r2SCAN+rVV10 gives rhombohedral MgSeCl<sub>6</sub> (space group R-3) a mass density of 2.91 g/cm³, an energy relative to competing phases of 117 meV atom⁻¹ and an E<sub>coh</sub> per atom of 2.59 eV/atom.
DFT-LDA gives hexagonal GeSiC<sub>2</sub> (space group P-6m2) (under uniaxial strain of -1% in the [1-100] direction) an average electron effective mass of 0.37 m0.
r2SCAN+rVV10 gives monoclinic Cr<sub>2</sub>(CN<sub>2</sub>)<sub>3</sub> (space group C2/m) a formation energy per atom of -0.28 eV/atom.
r²SCAN predicts that monoclinic PtCu<sub>4</sub>Al<sub>2</sub> (space group C2/m) has a volume per atom of 12.7 Å³ per atom.
r²SCAN gives Sr2ScVO6 (space group R32) a net magnetization of 0.00 μB per atom.
GLLB-SC gives a sheet of NbSe2Br2 (space group P-1) (2 layers) a calculated bandgap of 1.83 eV.
r2SCAN+rVV10 predicts that LiMg4Sb3 (space group P-31m) has a formation energy per atom of -0.50 eV/atom.
r²SCAN predicts that monoclinic Ba<sub>2</sub>UO<sub>4</sub>Se<sub>2</sub> (space group C2/m) has a mass density of 6.42 g/cm³, an energy relative to competing phases of 131 meV atom⁻¹, an E<sub>coh</sub> per atom of 5.59 eV/atom and an electronic density of states at the Fermi level N(E<sub>F</sub>) of 0.62 per eV per atom.
r2SCAN+rVV10 gives Rb3LiBe4As4 (space group P-3m1) a B<sub>0</sub> of 44 GPa.
GGA-PBEsol gives ThSbTe2 (space group Cmcm) a volume per atom of 30.3 Å³ per atom.
GGA-PBE gives CsCl-type ZrRu a volume per atom of 17.4 Å³ per atom. In the lab, ZrRu (Pm-3m) shows a volume of 17.21 Å³/atom (diffraction).
a test of r2SCAN+U+rVV10's magnetic order (no splitting calculated) predicts that Cs2AgFeCl6 (space group Fm-3m) has an average altermagnetic splitting ⟨ΔE⟩ from HSE06 of 0.000 eV.